Formula & Space group & Functional & Volume per atom [Å^3/atom] & experiment \\
\hline
NbPt9Zr2 & P4/mmm & r²SCAN & 16.1 & - \\
BeZn3STe3 & R3m & r2SCAN+D3(BJ)-ATM & 24.3 & - \\
BaGa2Pd2 & P2_1/c & r²SCAN & 22.9 & - \\
Ga2InS3Sc6 & C2/m & GGA-PBEsol & 19.1 & - \\
CuAl2-type iron hemiboride & - & PET-OMATPES (a learned potential that was trained on r2SCAN), at its own relaxed structure and not DFT's & 9.1 & volume 9.24 Å³/atom (diffraction) \\
HfSTe & F-43m & PET-OMat-S (machine-learned potential) & 28.2 & - \\
Au3Ti2 & Cmcm & PET-OMat-S (machine-learned potential) & 17.2 & - \\
BaBi2Ca3Sn2 & Fmmm & r²SCAN & 31.8 & - \\